Computed values

compound, symmetry, system, method, result, experiment
hexagonal Cu1 Rb1 Se1, "P6_3/mmc, hexagonal", -, r2SCAN, computed Eg^dir 0.533 eV, -
wurtzite AlN, "P6_3mc, hexagonal", shear strain of +1.5% between the [1-100] and [11-20] directions, HSE06, computed Eg^dir 5.616 eV; directional harmonic mean hole mass ⟨1/mh*⟩⁻¹ 0.672 m0; energy difference ΔE with respect to the unstrained lattice 0.989 meV atom⁻¹; shearing stress 1.995 GPa, "unstrained AlN (wurtzite, P63mc): band gap = 6.0 eV (300 K)"
rhombohedral I2 K1 Tl1, "R3m, rhombohedral", in the RbTlI2 lattice, LDA, computed Eg^dir 2.516 eV, -
orthorhombic Ca3 O1 Si1, "Imma, orthorhombic", "uniaxial strain ∥ [100]: +2%, transverse dimensions constant", GW (G₀W₀@r2SCAN), computed Eg^dir 0.920 eV, "unstrained Ca3 O1 Si1 (Imma): band gap = 0.87 eV (powder, diffuse reflectance)"
orthorhombic Ge4 Si1 Sn1, "Imm2, orthorhombic", P = 1.5 GPa, QSGW, computed Eg^dir 0.872 eV, -
Ni1 O2, -, "2D sheet, two monolayers stacked with a 180° twist, oxygen above oxygen", rVV10, computed Eg^dir 1.269 eV, -
tetragonal Al1 Be2 Cu1 Te4, "I-42m, tetragonal", -, SCAN, computed Eg^dir 1.940 eV, -
tetragonal In1 S1, "I4/mmm, tetragonal", P = 1.5 GPa, HSE06, computed Eg^dir 1.873 eV, "In1 S1 (β, orthorhombic) at ambient pressure: smallest direct gap = 2.58 eV"
HfS2, R-3m, -, PBE0, computed Eg^dir 3.730 eV, -
In3AlP2Sb2, P-4m2, -, CAM-B3LYP, computed Eg^dir 3.268 eV, -
trigonal Cd1 Cl6 Cs1 Ga1, "P312, trigonal", -, evGW0@r2SCAN, computed Eg^dir 6.872 eV, -
rhombohedral Ag1 Ba2 I6 Tl1, "R3, rhombohedral", in the KBa2TlI6 lattice, r2SCAN, computed Eg^dir 3.611 eV, -